First-principles data

Crystal & Symmetry & Method & Bulk modulus B$_0$ [GPa] & measured \\
\hline
NaLi5Sn4 & R3m & DFT (r2SCAN) & 28 & - \\
Sn2Sb2Te4S & P-3m1 & r²SCAN+rVV10 & 36 & - \\
BaPdBi$_2$ & Cmcm, orthorhombic & r²SCAN+rVV10 & 55 & - \\
CuNiMn$_2$O$_6$ & P1, triclinic & r²SCAN+U & 199 & - \\
B$_3$N$_3$H$_3$F$_3$ & R-3c, rhombohedral & r²SCAN+rVV10 & 18 & - \\
SrAg$_3$Ni$_4$O$_{12}$ & Im-3, cubic & r²SCAN+U & 173 & - \\
perovskite KZnF3 & Pm-3m & AFQMC & 77 & bulk modulus 77.6 GPa (from measured elastic constants) \\
barium monotelluride (BaTe) & P6$_3$/mmc, hexagonal & DFT (r2SCAN) & 30 & BaTe (rock-salt, Fm-3m): bulk modulus 30.5 GPa \\
Hf$_2$Nb$_2$Cu & I4/mmm, tetragonal & DFT (PBEsol) & 144 & - \\
Sc$_2$RuAg & P4/mmm, tetragonal & DFT (r2SCAN) & 107 & - \\
NbTi$_2$Mo & Fm-3m, cubic & rev-vdW-DF2 & 161 & - \\
Ag6SbF12 & R-3 & DFT (r2SCAN) & 46 & - \\
LaRh2Zn4 & P42/mnm & DFT (r2SCAN) & 112 & - \\
Li$_3$BiBr$_6$ & C2, monoclinic & DFT (r2SCAN) & 16 & - \\
Pt$_5$Cu & Cmmm, orthorhombic & DFT (r2SCAN) & 255 & - \\
BaTlO$_6$I & P312, trigonal & hybrid DFT (HSE06) & 80 & - \\
Y$_4$Ru$_2$Au & R-3m, rhombohedral & DFT (r2SCAN) & 90 & - \\
Cu2PtO5 & C2/c & DFT (r2SCAN) & 182 & - \\
CsAgCoF$_6$ & P-1, triclinic & r²SCAN+U & 28 & - \\
La8Rh5Ir & I-4 & DFT (r2SCAN) & 62 & - \\
Er2TeSe & R-3m & r²SCAN+rVV10 & 81 & - \\
Pd$_5$Zn$_2$Si & Pbam, orthorhombic & DFT (r2SCAN) & 168 & - \\
MgPd7As2Te2 & I4/mmm & DFT (r2SCAN) & 107 & - \\
YCuSnS3 & Ama2 & DFT (r2SCAN) & 43 & - \\